First-principles data

TaFeNiAl (space group F-43m); DFT (r2SCAN); reflectivity at 450 nm 50 %; reflectivity at 550 nm 47 %; reflectivity at 633 nm 53 %; reflectivity at 650 nm 52 %
Y₃ScZn₂ (space group P4/mmm); DFT (r2SCAN); principal EFG component Vzz at the Sc site 0.09 ×10²¹ V/m²; asymmetry parameter η of the Sc EFG tensor 0.00; magnitude of the Sc quadrupole coupling constant 0.479 MHz; frequency of the uppermost Sc NQR line 0.103 MHz; principal EFG component Vzz at the Zn site -0.68 ×10²¹ V/m²; asymmetry parameter η of the Zn EFG tensor 0.00
Ti₅TaSn₂ (space group P4̄m2); DFT (r2SCAN); mean Bader charge on titanium atoms 0.75 e; mean Bader charge on tantalum atoms -0.59 e; mean Bader charge on tin atoms -1.59 e
Ba₂InAlO₅ (space group Imma); DFT (r2SCAN); effective electron mass in the c direction 0.30 m₀; electron m* (∥ a) 0.32 m₀; me* along b 0.33 m₀
Ce₂Rh₂Ga (space group P1̄); DFT (r2SCAN); density of states at the Fermi level 1.05 per eV per atom
Sc₂RuNi (space group P4/mmm); PBEsol+DMFT; maximum dynamically screened moment of a d shell in the paramagnetic state 0.038 μ_B; largest instantaneous d-electron local moment 1.426 μ_B; ratio of the quasiparticle effective mass to the band mass 1.091
Na₂Cu₂Si₄O₁₁·2H₂O (space group P1̄); DFT (r2SCAN); shear modulus 36.5 GPa; Young's modulus E 93.5 GPa; Poisson's ratio 0.28; mass density 3.05 g/cm^3; incompressibility K 66.1 GPa; universal anisotropy index A^U 2.1
Na₂Ti₃O₇ (disodium trititanate) (space group P2₁/m); B3LYP (remark: the highest of several in any direction); zone-centre longitudinal optic mode frequency 955 cm^-1
P63mc AlN(11-20) on I41/amd SrCu2O2(100); r2SCAN+rVV10 with HSE06 band edges; valence band offset of AlN with respect to SrCu₂O₂ 0.0312 eV; conduction band offset of AlN with respect to SrCu₂O₂ 2.58 eV
MnCuAl₂ (space group P4/mmm); DFT (r2SCAN); average imaginary part of the interband relative permittivity (800–2500 nm) 40
rock-salt lithium hydride; r2SCAN+rVV10; shear modulus 45 GPa; Young's modulus E 96 GPa [experiment: shear modulus = 36.5 GPa (polycrystal, 298 K, 7Li isotope, Voigt average of single-crystal constants, ultrasound), Young's modulus = 77.6 GPa (powder, ultrasonic pulse-echo)]
ScHfPt (space group Pnma); DFT (r2SCAN); reflectivity at 450 nm 40 %; reflectivity at 550 nm 46 %; reflectivity at 633 nm 48 %; reflectivity at 650 nm 48 %
SrCaCu2O4 (space group I4/mmm); hybrid DFT (HSE06); calculated band gap 2.27 eV
LaY₄Te₆ (space group Cmcm); r2SCAN+rVV10; maximum ρλ over the transport axes 160 ×10⁻¹⁶ Ω m²
Sn2BiAs (space group R-3m); r2SCAN+rVV10; imaginary part of the interband dielectric function at 0.5 eV 57; imaginary part of the interband dielectric function at 0.75 eV 42; imaginary part of the interband dielectric function at 1 eV 65; imaginary part of the interband dielectric function at 1.25 eV 72; imaginary part of the interband dielectric function at 1.5 eV 39; imaginary part of the interband dielectric function at 2 eV 19
Heusler LiPd2Ge (space group Fm-3m); DFT (r2SCAN); ε′(633 nm) -6.6; imaginary part of the relative permittivity at 633 nm 5.3
Ru₃OsTe₄Se₄ (space group C2/m), ε_[100] = -0.75%, uniaxial; DFT (r2SCAN); maximum distance from Os to its first-shell neighbors 2.606 angstrom; avg. transverse strain εT 0.193 %
Ba₅(BO₃)₃(CN) (space group C222₁); DFT (r2SCAN); electron effective mass m* 14.00 m₀
Sc₃FeAg (space group P2₁/m); DFT (r2SCAN); maximum ρλ over the transport axes 45.4 ×10⁻¹⁶ Ω m²; spin polarization of the current 26 %
CrGa₄ (space group Im3̄m); DFT (r2SCAN); root-mean-square displacement of Cr along one axis at 0 K 0.034 angstrom; root-mean-square displacement of Ga along one axis at 0 K 0.043 angstrom
YbCuPb (space group P6₃/mmc); DFT (r2SCAN); ωp 3.93 eV; vF,rms 4.25 ×10⁵ m/s; ρ0λ product 13.9 ×10⁻¹⁶ Ω m²; minimum unscreened plasma frequency 3.20 eV; largest intraband plasma frequency 5.10 eV; ρλ product along the best axis 8.75 ×10⁻¹⁶ Ω m²
Hg₂CdSe₃ (space group Cc); HSE06+SOC; electron effective mass along the lightest direction 0.038 m₀; conduction-band effective mass along the heaviest axis 0.041 m₀; electron effective mass for density of states calculations 0.033 m₀; effective density of states at the conduction band edge at room temperature 1.5e+17 per cm³
ZnSiAs2 (space group R3m), at 600 K; DFT (r2SCAN) (remark: metallic, and in good metals electrons carry most of the heat; the lattice part leaves out scattering by electrons, so may be too high); lattice thermal conductivity along the a axis within a single 100 nm grain 5.2 W/(m K); b-axis lattice thermal conductivity of a single 100 nm grain 5.2 W/(m K); lattice thermal conductivity along the c axis within a single 100 nm grain 2.9 W/(m K)
La₄IrAu (space group P2₁/m); DFT (r2SCAN); Au 5d orbital occupancy per atom 9.5; centre of gravity of the occupied Au 5d states with respect to the Fermi energy -5.02 eV